First-principles data

crystal & space group & case & theory & remark & result & observed \\
\hline
Pd16S7 & I-43m & - & a learned potential, at 300 K with vibrations, on a structure that the potential relaxed and DFT didn't & - & vibrationally corrected equilibrium volume at 300 K (machine learning interatomic potential) 15.44 Å³/atom & volume = 15.48 Å³/atom (diffraction) \\
Al2RuTc & Fm-3m, No. 225 & - & DFT (PBEsol) & - & net magnetization 0.00 Bohr magnetons per atom & - \\
Al5InP6 & Cm, No. 8 & - & HSE06@PBE & - & computed band gap Eg 2.45 eV & - \\
CdCrO4 (cadmium(II) chromate) & I41/amd, No. 141 & - & DFT (r2SCAN) & - & Fröhlich αe 7.08; hole Fröhlich coupling constant α 5.12; large-polaron binding energy Ep (holes) 240.9 meV; mean longitudinal optical phonon energy ħω_LO 44 meV; high-frequency relative permittivity used in polaron modelling 4.19; total (electronic + ionic) dielectric constant used for polaron modeling 11.1 & - \\
B2SSe & R3m, No. 160 & - & derived from diffusion Monte Carlo on cohesion (with LDA's fixed nodes, against r²SCAN) & - & reduction in cohesive energy by diffusion Monte Carlo 0.07 eV/atom & - \\
Ba2BiSbO6 & R-3 & - & hybrid DFT (HSE06) & - & ion-clamped dielectric constant 4.64; wavenumber of the lowest optical phonon at the Γ point 26 1/cm; maximum zone-center phonon frequency with LO-TO splitting 700 1/cm & - \\
PbBeGeO4 & Cm & - & DFT (r2SCAN) & - & ρ 6.16 g cm⁻³ & - \\
C2WZr & Pmm2, No. 25 & -2% uniaxial strain parallel to [001] & DFT (r2SCAN) & - & maximum first-shell Zr–neighbour separation r_max 2.421 Å; average transverse strain 0.445 % & - \\
K2TeI6 & P42/m & - & r²SCAN+rVV10 & - & heat of formation -0.81 eV/atom & - \\
AgGaHgTe3 & C2221, No. 20 & - & HSE06+D3 & - & volume 30.7 Å³/atom & - \\
Cl4LuRb & Pbcn, No. 60 & - & r²SCAN+rVV10 & - & heat of formation -2.54 eV/atom & - \\
Zr7Zn & P-6m2 & - & DFT (PBEsol) & - & ρ 6.86 g cm⁻³; total DOS at the Fermi energy 0.91 per eV per atom & - \\
clinopyroxene CaZnGe2O6 & C2/c & - & a calculation of effective masses (r²SCAN on HSE06's structure, without spin-orbit coupling) & - & direction-averaged hole mass 4.89 m0; electron density-of-states effective mass 0.36 m0; electron effective mass in the lightest direction 0.35 m0; largest principal value of the conduction-band effective mass tensor 0.38 m0; vertical energy gap from the conduction band edge to the next band up 2.39 eV; hole density-of-states effective mass 8.07 m0 & - \\
SSeW & - & 2D sheet & PBE+D3(BJ) & doubtful & IP 5.03 eV & - \\
AuI2Na & P-42m, No. 111 & - & r²SCAN+rVV10 & - & net magnetization 0.00 Bohr magnetons per atom & - \\
BrCClO2 & P21, No. 4 & - & HSE06+D3 & - & net magnetization 0.00 Bohr magnetons per atom & - \\
AgB2O6Ta & R-3, No. 148 & - & DFT (r2SCAN) & - & shear modulus 36 GPa; Young's modulus 96 GPa & - \\
GaBAs2 & R3m & -1.5% biaxial strain in the (0001) plane & DFT (r2SCAN) & - & volume 17.7 Å³/atom & - \\
C2GeSi2Sn & P3m1, No. 156 & - & DFT (PBEsol) & - & unit cell dimension a 3.492 Å; unit cell dimension c 17.61 Å & - \\
FNa2 & P-3m1, No. 164 & - & DFT (r2SCAN) & - & volume 19.3 Å³/atom & - \\
B2Be6O9 & C2/c, No. 15 & - & DFT (r2SCAN) & - & shear modulus 67 GPa; Young's modulus 179 GPa & - \\
Na2MnIrO6 & C2/m & - & r²SCAN+U & - & ρ 6.25 g cm⁻³; total DOS at the Fermi energy 0.11 per eV per atom & - \\
KGaSi & P63/mmc & - & DFT (r2SCAN) & - & volume 27.0 Å³/atom & - \\
Co2PSiSr & I4mm, No. 107 & - & r²SCAN+rVV10 & the magnetic order is undecided & max. atomic moment 0.55 μB; magnetisation μ0M 0.00 T; absolute DOS spin polarization at EF 0.0 %; energy change from FM to the most stable non-FM ordering -1.5 meV per magnetic atom & - \\
AgSbI4 & C2/c & - & hybrid DFT (HSE06) & - & computed minimum direct band gap 2.60 eV & - \\
CHf2N & P4/mmm, No. 123 & - & DFT (PBE) & - & DOS near EF (about ±0.4 eV) 0.218 states/eV per atom; mixing energy relative to HfC and HfN in the Fm-3m structure -67.78 meV/atom & - \\
FeRuF6 & R-3 & - & r²SCAN+rVV10 & - & energy change from FM to the most stable non-FM ordering -10 meV per magnetic atom & - \\
TlBiP2S6 & P21 & - & r²SCAN+rVV10 & - & energy change ΔE on losing sulfur as a solid 0.58 eV per S atom; first-step mass loss due to S release 8.4 % & - \\
Ga2PbTe4 & I-4, No. 82 & - & r²SCAN+rVV10 & - & net magnetization 0.00 Bohr magnetons per atom & - \\
Ag5Hg2O6 & C2/m & - & DFT (r2SCAN) & - & net magnetization 0.10 Bohr magnetons per atom & - \\
BSi3Ti2Zr3 & P63/mcm, No. 193 & - & DFT (r2SCAN) & - & heat of formation -0.87 eV/atom & - \\
LaOCl (lanthanum oxide chloride) & P4/nmm, No. 129 & P = 4.5 GPa & PET-MAD-S 1.6 (machine-learned potential) & - & volume 18.5 Å³/atom & LaOCl (P4/nmm) at ambient pressure: volume = 19.47 Å³/atom (293 K, diffraction) \\